HSE06 + spin-orbit coupling run on ZnSn₂F₆ (P2₁/c), free holes finished: Seebeck coefficient at 900 K (doping 1e+18 per cm³) = 800 μV/K, Seebeck coefficient at 900 K (doping 1e+19 per cm³) = 602 μV/K, Seebeck coefficient at 900 K (doping 1e+20 per cm³) = 403 μV/K, Seebeck coefficient at 900 K (doping 1e+21 per cm³) = 204 μV/K
DFT (r2SCAN) run on MgAu₅Zn₂ (Fmm2) finished: unscreened plasma energy of free electrons = 7.58 eV, least unscreened plasma energy over polarisations = 7.26 eV, plasmonic quality −ε1/ε2 at 633 nm = 2.2, sunlight absorbed by an opaque piece = 20 %, daylight through a 10 nm film = 39 %, width of hyperbolic range = 0.00 eV
DFT (r2SCAN) run on YAu₄Si₂ (Cmmm) finished: reflectance (450 nm) = 50 %, reflectance (550 nm) = 53 %, reflectance (633 nm) = 55 %, reflectance (650 nm) = 55 %
DFT (r2SCAN) run on Sr₃Ag₂Fe₂O₅S₂ (I4/mmm) finished: electrons per atom (filled shells, S 3p) = 5.1, band centre from the valence band top (filled shells, S 3p) = -2.29 eV
PET-OMAD-S (machine-learned potential) run on indium vanadate-III finished: volume = 13.6 Å³ per atom [measured: volume 13.53 Å³/atom (diffraction)]
DFT (r2SCAN) run on cubic Hf3N4 (I-43d) finished: nearest neighbours (Hf–N) = 2.19 Å
hybrid DFT (HSE06) run on CdInSbTe (R3m) finished: lattice thermal conductivity in its best direction at 300 K by the Boltzmann equation in HSE06 = 6.72 W/(m K)
rMS-RPBEl run on zinc selenide (P6₃/mmc) (remark: doubtful: it includes the strain energy of another functional's geometry) finished: energy of formation = -0.28 eV per atom [measured: ZnSe (F-43m): formation enthalpy -38 kcal/mol (298 K)]